With r²SCAN, we obtain for SrZnO2 (space group R-3m) a cell volume per atom of 18.8 Å3/atom. Experimentally, SrZnO2 (Pnma) has a volume of 13.90 Å³/atom (diffraction). With OFR2, we obtain for tetragonal Ga2Ir2Mg (space group P4/mbm) (under 1.5 GPa) a cell volume per atom of 14.8 Å3/atom.